Simulation summary

According to DD-RSH-CAM, a vacancy on the strontium sublattice (VSr) in SrAl2GeO6 (space group #15) has a (0/1-) thermodynamic transition level above the valence band edge of 2.27 eV, a (0/1-) thermodynamic transition level below the conduction band edge of 5.86 eV, a (1-/2-) thermodynamic transition level above the valence band edge of 3.18 eV and a (1-/2-) thermodynamic transition level below the conduction band edge of 4.95 eV.
According to r2SCAN shifted to the HSE06 gap, CuTcO4Br (space group #2) has a refractive index for 589 nm light polarised at an angle of 18° to the b-axis of 2.48, a refractive index at 589 nm at 31° to the c axis of 2.52 and a n(589 nm) at 26° from the a axis of 5.32.
According to r²SCAN, YNbCo2Sb2 (space group #31) has an average Y Bader charge of 1.58 e, an average Nb Bader charge of 1.18 e, an average Co Bader charge of -0.78 e and an average Sb Bader charge of -0.60 e.
According to HSE, Rh2CoSb (space group #139) has a DOS within ~0.2 eV of E_F of 0.249 states/eV per atom, a degree of spin polarisation around E_F of -6.08 % and a largest atomic spin magnetic moment of 2.319 Bohr magnetons. In experiments on Rh2CoSb (I4/mmm), the ordered moment is 1.95 μB (single crystal, for Co, 25 K, XMCD sum rules).
According to r²SCAN, Ba3Mg2Ag4Zn2 (space group #164) has a G-modulus of 7.1 GPa, a modulus of elasticity of 19.9 GPa, a Poisson's ratio (μ) of 0.40, a ρ of 5.26 g/cm3, a hydrostatic bulk modulus of 32.3 GPa and an A_U of 0.73.
According to r2SCAN+rVV10, K3MnSc3Se8 (space group #166) has a convex hull distance ΔE_hull of 45 meV per atom, a cohesive energy of the solid of 4.30 eV atom⁻¹ and a ρ of 3.92 g/cm3.
According to r²SCAN, Mg2InSbN4 (space group #31) has a G-modulus of 64.5 GPa, a modulus of elasticity of 166 GPa, a Poisson's ratio (μ) of 0.29, a ρ of 5.09 g/cm3, a hydrostatic bulk modulus of 131 GPa and an A_U of 0.06.
According to r2SCAN+rVV10, CdInSbS (space group #160) (evaluated at temperature T = 300 K) has an upper cut-off frequency enclosing 50% of the integrated spectral thermal conductivity κ(ω) of 29 cm^-1 and an upper cut-off frequency enclosing 90% of the integrated spectral thermal conductivity κ(ω) of 58 cm^-1.
At the r²SCAN level, ScPd9Al2 (space group P4/mmm) shows a free-carrier plasma energy without interband screening of 4.21 eV, a minimum principal-axis bare plasma energy ħω_p,min of 3.39 eV, a solar absorptivity of the opaque material of 39 %, a visible light transmission (VLT) through a 10 nm film of 15 %, a hyperbolic spectral bandwidth Δ(ħω) of 0.00 eV and an average interband ε₂ between 800 and 2500 nm of 36.
According to r²SCAN, LaScNiP2 (space group #186) has an imaginary part of the dielectric constant due to interband transitions at 0.5 eV of 1.1, an imaginary part of the dielectric constant due to interband transitions at 0.75 eV of 2.7, an imaginary part of the dielectric constant due to interband transitions at 1 eV of 12, an imaginary part of the dielectric constant due to interband transitions at 1.25 eV of 24, an imaginary part of the dielectric constant due to interband transitions at 1.5 eV of 23 and an imaginary part of the dielectric constant due to interband transitions at 2 eV of 15.
At the HSE06+SOC level, conduction-band electrons in calcite-type AlBO3 shows a Seebeck coefficient at 300 K and a carrier concentration of 1e+18 cm⁻³ of -541 uV/K, a Seebeck coefficient at 300 K and a carrier concentration of 1e+19 cm⁻³ of -345 uV/K, a Seebeck coefficient at 300 K and a carrier concentration of 1e+20 cm⁻³ of -161 uV/K and a Seebeck coefficient at 300 K and a carrier concentration of 1e+21 cm⁻³ of -42 uV/K.
At the r²SCAN level, C14 Laves phase KAu2 shows a percentage lattice strain Δa/a at 1% volume dilatation of 0.26 and a Δc/c (%) per 1% ΔV/V of 0.49.
At the r²SCAN level, CaLa3Co (space group #12) shows a plasma frequency of 1.75 eV, an RMS Fermi velocity of 2.01 ×10⁵ m/s, a ρ_0λ product of 35.0 ×10⁻¹⁶ Ω m², a minimum plasma energy ħω_p of 1.64 eV, a maximum plasma frequency of 1.81 eV and a resistivity × MFP along the best axis of 32.4 ×10⁻¹⁶ Ω m².
According to r²SCAN, Hf6CoZn2 (space group #189) has a N(E_F) of 1.08 per eV per atom.
According to r²SCAN, Sc3Se2 (space group #62) has a G-modulus of 58.8 GPa, a modulus of elasticity of 145 GPa, a Poisson's ratio (μ) of 0.23, a ρ of 4.87 g/cm3, a hydrostatic bulk modulus of 89.0 GPa and an A_U of 0.15.
At the r²SCAN level, Pd4CuGaAs (space group #123) shows a Pd–As nearest-neighbor distance of 2.54 Å, a Pd–Cu nearest-neighbor distance of 2.65 Å and a Pd–Ga nearest-neighbor distance of 2.65 Å.